Simulation summary

| Compound | Space group | Functional | Remark | Result | lab value |
|---|---|---|---|---|---|
| Pd<sub>3</sub>Te<sub>2</sub> | R32 | r2SCAN, harmonic, at constant volume | - | harmonic vibrational heat capacity at 298 K calculated with r2SCAN 120.5 J/(mol K) | - |
| Ni<sub>3</sub>PtSi<sub>4</sub> | Pmm2 | DFT (r2SCAN) | - | E<sub>hull</sub> 104 meV per atom; atomisation energy per atom 5.22 eV per atom; density of states at the Fermi level 0.25 per eV per atom; unrenormalised electronic heat capacity coefficient 4.64 mJ/(mol K²); mass density 8.24 g/cc; formation energy with SOC -0.423 eV per atom | - |
| Zn3As2O6 | P21/c | DFT (r2SCAN) | - | isochoric molar heat capacity at 50 K 51 J/(mol K); isochoric molar heat capacity at 100 K 107 J/(mol K); isochoric molar heat capacity at 200 K 175 J/(mol K); isochoric molar heat capacity at 298 K 213 J/(mol K); isochoric molar heat capacity at 600 K 255 J/(mol K); isochoric molar heat capacity at 1000 K 267 J/(mol K) | - |
| Sr<sub>8</sub>P<sub>2</sub>N<sub>3</sub> | C2/m | r2SCAN+rVV10 | - | E<sub>hull</sub> 98 meV per atom; atomisation energy per atom 3.75 eV per atom; density of states at the Fermi level 0.10 per eV per atom; unrenormalised electronic heat capacity coefficient 3.1 mJ/(mol K²); mass density 3.65 g/cc | - |
| Cu<sub>3</sub>Sn | P6<sub>3</sub>/mmc | DFT (r2SCAN) | - | 300 K volume 14.30 Å³/atom; theoretical density at a temperature of 300 K 8.98 g/cc; static-lattice bulk modulus 122 GPa; 0 K bulk modulus 119 GPa; 300 K bulk modulus 112 GPa; Cp at 300 K 100.8 J/(mol K) | Cu3Sn (Cmcm): volume = 14.29 Å³/atom (293 K, diffraction); Cu3Sn (Pmmn): bulk modulus = 113.8 GPa (ultrasonic pulse-echo); Cu3Sn (phase not stated): density = 8.9 g/cm³ (298 K), heat capacity = 101 J/(mol K) (298 K) |
| amorphous Hf59Zr41 oxynitride with 27% N | - | r2SCAN+rVV10 | a learned potential made the glass | lattice vibrational entropy at 300 K 2.39 k_B per atom; vibrational zero-point energy 67.8 meV per atom | - |
| Rh<sub>2</sub>AuZn<sub>3</sub> | Cmmm | PBEsol+DMFT | - | electronic specific-heat coefficient γ 2.658 mJ/(mol K²) | - |
| Ru3Rh | Pm-3m | DFT (PBEsol) | - | direction-averaged CLTE at 300 K 7.476 ×10⁻⁶ K⁻¹; Gruneisen gamma at 300 K 2.508; molar heat capacity at constant pressure and 300 K 98.20 J/(mol K); entropy S at T = 298.15 K 122.24 J/(mol K) | - |